Q: What does r2SCAN, quasi-harmonic to first order, at constant pressure, with the electrons' part, if any give for CaIr$_{6}$Si$_{4}$ in P-6m2?
A: The heat capacity at constant pressure at 300 K by r2SCAN is 252 J/(mol K).

Experimentally, TaSi2 (P6222) has a heat capacity of 65.34 J/(mol K) (298.15 K).
Q: What does r2SCAN, quasi-harmonic to first order, at constant pressure, with the electrons' part, if any give for C40 tantalum disilicide (TaSi2) in P6$_{2}$22?
A: The heat capacity at constant pressure at 300 K by r2SCAN is 66.6 J/(mol K).

Q: What does r2SCAN, quasi-harmonic to first order, at constant pressure, with the electrons' part, if any give for spinel MgRh$_{2}$O$_{4}$?
A: The heat capacity at constant pressure at 300 K by r2SCAN is 128.8 J/(mol K).

Q: What does r2SCAN, quasi-harmonic to first order, at constant pressure, with the electrons' part, if any give for YNiGe in Pnma?
A: The heat capacity at constant pressure at 300 K by r2SCAN is 73.8 J/(mol K).

Q: What does r2SCAN+rVV10, quasi-harmonic to first order, at constant pressure, with the electrons' part, if any give for Mg$_{2}$ScCr$_{3}$S$_{8}$ in R-3m?
A: The heat capacity at constant pressure at 300 K by r2SCAN is 308 J/(mol K).

Task: estimate the r2SCAN, quasi-harmonic to first order, at constant pressure, with the electrons' part, if any result for GeSi$_{7}$ in P-43m.
Answer: heat capacity at constant pressure at 300 K by r2SCAN 161.6 J/(mol K)

Q: What does r2SCAN, quasi-harmonic to first order, at constant pressure, with the electrons' part, if any give for Li$_{4}$RuGa$_{2}$ in R-3m?
A: The heat capacity at constant pressure at 300 K by r2SCAN is 158.9 J/(mol K).

As measured, FeB (Pnma) has a heat capacity of 50.2 J/(mol K) (orthorhombic, 298.15 K).
Task: estimate the r2SCAN, quasi-harmonic to first order, at constant pressure, with the electrons' part, if any result for beta-FeB in Pnma.
Answer: heat capacity at constant pressure at 300 K by r2SCAN 36.8 J/(mol K)

Task: estimate the r2SCAN+rVV10, quasi-harmonic to first order, at constant pressure, with the electrons' part, if any result for Ti$_{2}$Cd$_{2}$B$_{3}$ in P-3m1.
Answer: heat capacity at constant pressure at 300 K by r2SCAN 130.2 J/(mol K)

Q: What does r2SCAN, quasi-harmonic to first order, at constant pressure, with the electrons' part, if any give for TiVO$_{3}$ in R-3?
A: The heat capacity at constant pressure at 300 K by r2SCAN is 95.5 J/(mol K).

As measured, Al2O3 (R-3c) has a heat capacity of 79.5 J/(mol K) (sapphire, single crystal, 300 K).
Q: What does r2SCAN, quasi-harmonic to first order, at constant pressure, with the electrons' part, if any give for α-Al2O3 in R-3c?
A: The heat capacity at constant pressure at 300 K by r2SCAN is 80.0 J/(mol K).

Q: What does r2SCAN, quasi-harmonic to first order, at constant pressure, with the electrons' part, if any give for Zr$_{3}$NbC$_{4}$ in R-3m?
A: The heat capacity at constant pressure at 300 K by r2SCAN is 153.6 J/(mol K).

Task: estimate the r2SCAN, quasi-harmonic to first order, at constant pressure, with the electrons' part, if any result for AlSiP$_{3}$ in Pnma.
Answer: heat capacity at constant pressure at 300 K by r2SCAN 103.5 J/(mol K)

Q: What does r2SCAN, quasi-harmonic to first order, at constant pressure, with the electrons' part, if any give for ThRh$_{5}$P$_{2}$ in Immm?
A: The heat capacity at constant pressure at 300 K by r2SCAN is 189.6 J/(mol K).

Task: estimate the r2SCAN, quasi-harmonic to first order, at constant pressure, with the electrons' part, if any result for La$_{2}$Cu$_{2}$Al in C2/c.
Answer: heat capacity at constant pressure at 300 K by r2SCAN 125.5 J/(mol K)

Task: estimate the r2SCAN, quasi-harmonic to first order, at constant pressure, with the electrons' part, if any result for SrCa$_{3}$O$_{4}$ in Pm-3m.
Answer: heat capacity at constant pressure at 300 K by r2SCAN 176.0 J/(mol K)

When VO2 (P21/c) is measured, the heat capacity is 14.2 cal/(mol K) (298 K).
Task: estimate the r2SCAN, quasi-harmonic to first order, at constant pressure, with the electrons' part, if any result for vanadium dioxide(B) (VO2) in C2/m.
Answer: heat capacity at constant pressure at 300 K by r2SCAN 57.6 J/(mol K)

In the lab, Be3Al2Si6O18 (P6/mcc) shows a heat capacity of 417.9 J/(mol K) (powder, 298.15 K, fit to scanning calorimetry).
Q: What does r2SCAN, quasi-harmonic to first order, at constant pressure, with the electrons' part, if any give for Be3Al2Si6O18 in P6/mcc?
A: The heat capacity at constant pressure at 300 K by r2SCAN is 429 J/(mol K).

Task: estimate the r2SCAN, quasi-harmonic to first order, at constant pressure, with the electrons' part, if any result for Ba$_{4}$Nd$_{2}$Cu$_{5}$TaO$_{14}$ in P4/mbm.
Answer: heat capacity at constant pressure at 300 K by r2SCAN 559 J/(mol K)

Q: What does r2SCAN, quasi-harmonic to first order, at constant pressure, with the electrons' part, if any give for LaPdP in P6$_{3}$/mmc?
A: The heat capacity at constant pressure at 300 K by r2SCAN is 72.6 J/(mol K).

Task: estimate the r2SCAN, quasi-harmonic to first order, at constant pressure, with the electrons' part, if any result for ScInGa2S6 in P31.
Answer: heat capacity at constant pressure at 300 K by r2SCAN 225 J/(mol K)

Task: estimate the r2SCAN, quasi-harmonic to first order, at constant pressure, with the electrons' part, if any result for PuFeAl$_{2}$ in Cmcm.
Answer: heat capacity at constant pressure at 300 K by r2SCAN 95.2 J/(mol K)

Q: What does r2SCAN, quasi-harmonic to first order, at constant pressure, with the electrons' part, if any give for Ti$_{3}$Co$_{2}$Cd in Fd-3m?
A: The heat capacity at constant pressure at 300 K by r2SCAN is 144.0 J/(mol K).

Q: What does r2SCAN, quasi-harmonic to first order, at constant pressure, with the electrons' part, if any give for AuBe5-type HfNi$_{5}$?
A: The heat capacity at constant pressure at 300 K by r2SCAN is 144.6 J/(mol K).

Q: What does r2SCAN, quasi-harmonic to first order, at constant pressure, with the electrons' part, if any give for DyMg$_{2}$Zn in F-43m?
A: The heat capacity at constant pressure at 300 K by r2SCAN is 97.6 J/(mol K).

Task: estimate the r2SCAN+rVV10, quasi-harmonic to first order, at constant pressure, with the electrons' part, if any result for Sc4Sb3Te in Cmmm.
Answer: heat capacity at constant pressure at 300 K by r2SCAN 195.2 J/(mol K)

Task: estimate the r2SCAN, quasi-harmonic to first order, at constant pressure, with the electrons' part, if any result for FeSiB in Cmcm.
Answer: heat capacity at constant pressure at 300 K by r2SCAN 60.3 J/(mol K)

Q: What does r2SCAN, quasi-harmonic to first order, at constant pressure, with the electrons' part, if any give for Mn$_{7}$Ni$_{4}$Al$_{5}$ in P4mm?
A: The heat capacity at constant pressure at 300 K by r2SCAN is 376 J/(mol K).

Q: What does r2SCAN, quasi-harmonic to first order, at constant pressure, with the electrons' part, if any give for Hf$_{3}$Au$_{2}$C$_{2}$ in R-3m?
A: The heat capacity at constant pressure at 300 K by r2SCAN is 152.6 J/(mol K).

Task: estimate the r2SCAN, quasi-harmonic to first order, at constant pressure, with the electrons' part, if any result for CaCu2O4 in I41/a.
Answer: heat capacity at constant pressure at 300 K by r2SCAN 133.0 J/(mol K)

Task: estimate the r2SCAN, quasi-harmonic to first order, at constant pressure, with the electrons' part, if any result for Magnéli phase V$_{8}$O$_{15}$.
Answer: heat capacity at constant pressure at 300 K by r2SCAN 451 J/(mol K)

Measurements on VN (Fm-3m) find a heat capacity of 38 J/(mol K) (298.16 K, low-temperature calorimetry).
Task: estimate the r2SCAN, quasi-harmonic to first order, at constant pressure, with the electrons' part, if any result for WC-type VN in P-6m2.
Answer: heat capacity at constant pressure at 300 K by r2SCAN 33.4 J/(mol K)